Simulation summary

AgVO₃·H₂O (Pnma, orthorhombic), Ag vacancy defect, Δμ at the growth limit of lowest defect ΔHf by r2SCAN+rVV10 with HSE06 band edges (remark: further charges may be stable) => energy of formation for net charge 0 with the electron chemical potential at the VBM 1.27 eV, energy of formation for net charge -1 with the electron chemical potential at the VBM 2.26 eV
strontium carbide (C2/m, monoclinic) by r2SCAN => electric field gradient Vzz at Sr 2.97 ×10²¹ V/m², asymmetry parameter of the electric field gradient at Sr 0.59, Sr NQCC (absolute value) 21.9 MHz, maximum strontium nuclear quadrupole resonance (NQR) frequency 3.55 MHz
CGd₂N₆Si₄ (P2₁/c, monoclinic) by r2SCAN (remark: without LO-TO splitting) => highest-frequency Γ mode without LO–TO splitting 1019 cm-1
Cu₄IrZr₅ (P4/mmm, tetragonal) by r2SCAN => Fermi-level density of states 0.62 per eV per atom
Cu₂HgS₃SeSn (Cm, monoclinic), F incorporated on the Se sublattice, Δμ at the growth limit of lowest defect ΔHf by r2SCAN with HSE06 band edges => defect formation enthalpy with the Fermi energy at midgap 0.83 eV
O₁₄Sr₅W₃ (Cc, monoclinic) by HSE06 => theoretical direct gap Eg^dir 4.07 eV, theoretical band gap including spin-orbit coupling 3.80 eV, theoretical minimum direct band gap with spin-orbit coupling 4.03 eV
NaAsS2 (R-3m) by vdW-DF-cx => conduction-band effective mass 0.21 m0
rhombohedral gallium fluoride by PBE+D3 => mean atomic volume 12.0 Å3/atom [measured: volume = 11.77 Å³/atom (293 K, diffraction)]
BaCuErS₃ (Cmcm, orthorhombic), temperature: 600 K by r2SCAN => lattice thermal conductivity (κl) along [100] 1.9 W/m-K, κL along b 0.93 W/m-K, c-axis lattice thermal conductivity 1.2 W/m-K
double perovskite BiCs₂F₆K by r2SCAN shifted to the HSE06 gap + SOC => absorption threshold for vertical transitions at α = 10 μm⁻¹ 5.43 eV, direct absorption coefficient at 589 nm 0.00 per μm, ideal solar cell efficiency for a 0.5 μm thick absorber with direct absorption only 0.0 %
amorphous 77.3TiO₂–22.7La₂O₃ (mol%) by r2SCAN with HSE06's shift (remark: a learned potential made the glass) => theoretical Eg (Tauc) 4.30 eV, refractive index n at λ = 633 nm 2.221
AgCu9 (C2/m), (100) surface, 4.0 Å film by PET-MAD-S 1.6 (machine-learned potential) => E_surf 1.89 J m-2
6H-zinc selenide (P6₃mc, hexagonal), temperature: 300 K by r2SCAN => frequency ω at which the normalized cumulative κL reaches 50% 42 cm-1, frequency ω at which the normalized cumulative κL reaches 90% 102 cm-1
Cu₂Ni₅W (I4/mmm, tetragonal) by r2SCAN => ΔHf -0.01 eV/atom
LaMgNi₂ (Pnma, orthorhombic) by r2SCAN => Drude plasma energy ħΩ_p 2.55 eV, Fermi-surface rms average of vF 2.68 ×10⁵ m/s, λ × ρ0 22.6 ×10⁻¹⁶ Ω m², ωp,min 2.48 eV, highest plasma frequency ωp in any direction 2.67 eV, ρ0λ along the best axis 20.0 ×10⁻¹⁶ Ω m²
gold(III) oxide (Fdd2, orthorhombic), S incorporated on the O sublattice, 16b (0.02, 0.33, 0.13), μi set by the competing phases the host would decompose into by r2SCAN with HSE06 band edges => defect formation enthalpy with the Fermi energy at midgap 5.06 eV
B₄WY (Pbam, orthorhombic) by r2SCAN => per-axis rms displacement of Y atoms from equilibrium at 298 K 0.052 Å, per-axis rms displacement of W atoms from equilibrium at 298 K 0.041 Å, per-axis rms displacement of B atoms from equilibrium at 298 K 0.060 Å
C₇H₆Cl₄N₂O₂ (Cc, monoclinic) by r2SCAN+rVV10 => Pugh ratio (K/G) 2.68, longitudinal sound velocity 3.44 km/s, shear wave velocity 1.72 km/s, mean acoustic wave velocity 1.93 km/s, Debye temp. 245 K, theoretical minimum κL 0.70 W/m-K
AsNa (P2₁/c, monoclinic) by r2SCAN => average Bader volume per Na atom 10.2 Å^3, average Bader volume per As atom 36.6 Å^3
KZn4Sb3O12 (R3) by r2SCAN => frequency of the strongest IR mode 517 cm-1, integrated intensity of the strongest infrared absorption band 2017 km/mol, summed IR intensity ΣI_IR 11725 km/mol, highest longitudinal-optic (LO) polar mode frequency 722 cm-1
Co₃LaSn₂ (P6₃/mmc, hexagonal) by r2SCAN => C_abs/V of a small sphere in water (400–700 nm) 20 μm²/μm³, C_abs/V of a small sphere in water (700–1350 nm) 5.6 μm²/μm³
Ga4AlN5 (I-4) by PBEsol => lowest zone-center optical phonon frequency (negative if imaginary) 191.5 cm-1, average high-frequency dielectric constant 5.631, average κL at room temperature 108.7 W/m-K, basal-plane (⊥ c) lattice thermal conductivity at room temperature 111.4 W/m-K, phonon thermal conductivity along the c-axis at room temperature 103.3 W/m-K, Tr(κL)/3 at room temperature with zero isotopic mass variance 116.9 W/m-K [measured: Al0.2Ga0.8N (alloy, P63mc): electronic permittivity = 4.77 (film, in the basal plane, room-temperature infrared reflectance fit)]
Cs₂PdTe₂ (Immm, orthorhombic) by mBEEF => hole effective mass (harmonic mean over directions) 0.878 m0
zirconium ditelluride (R3̄m, rhombohedral) by r2SCAN+rVV10 => D(E) averaged from about 0.2 eV below to about 0.2 eV above EF 0.217 states/eV per atom, ⟨vF⟩ 4.350 10⁵ m/s
Cu₄GaMn (Cmmm, orthorhombic) by r2SCAN => manganese 3d occupation number per atom 5.6, occupied Mn 3d band center relative to the Fermi level -3.03 eV, copper 3d occupation number per atom 9.7, occupied Cu 3d band center relative to the Fermi level -3.32 eV, gallium 4s occupation number per atom 1.4, occupied Ga 4s band center relative to the Fermi level -7.25 eV
IGZO (P2/m, monoclinic), Zn–vacancy defect pair (Zn_Ga–Vac_O), chemically ordered alloy by HSE06 => binding energy Eb (energy released on pairing) for Zn_Ga (q = -1) + Vac_O (q = +2) ⇌ (Zn_Ga–Vac_O) (q = +1) 1.04 eV, binding energy Eb (energy released on pairing) for Zn_Ga (q = -1) + Vac_O (q = 0) ⇌ (Zn_Ga–Vac_O) (q = -1) 0.23 eV
C₁₀H₇N₃O₅Zn (Cc, monoclinic) by r2SCAN + SOC => valence-band spin-splitting energy 3 meV, CB spin splitting 0.00 meV
AgAl₄Au₃Y₂ (P4̄m2, tetragonal) by r2SCAN => incompressibility 109 GPa
Ir₂O₆Pb (P3̄1m, trigonal) by r2SCAN => worst-axis resistivity scaling figure of merit ρ0 × λ 42.8 ×10⁻¹⁶ Ω m², spin polarization of the current 84 %
AuSb₅Ti₁₀ (I422, tetragonal) by r2SCAN => Drude plasma energy ħΩ_p 1.85 eV, Fermi-surface rms average of vF 1.95 ×10⁵ m/s, λ × ρ0 30.9 ×10⁻¹⁶ Ω m², ωp,min 1.10 eV, highest plasma frequency ωp in any direction 2.80 eV, ρ0λ along the best axis 15.0 ×10⁻¹⁶ Ω m²
MgCdCuInSe4 (Cm) by optB88-vdW => mean atomic volume 27.2 Å3/atom
manganese(II) bromide (R3̄m, rhombohedral) by r2SCAN+U+rVV10 => energy per unit area required to peel a layer from the bulk 12.6 meV/Å², energy cost per atom of exfoliating a layer 54 meV atom⁻¹, monolayer IP 6.85 eV, monolayer EA 3.33 eV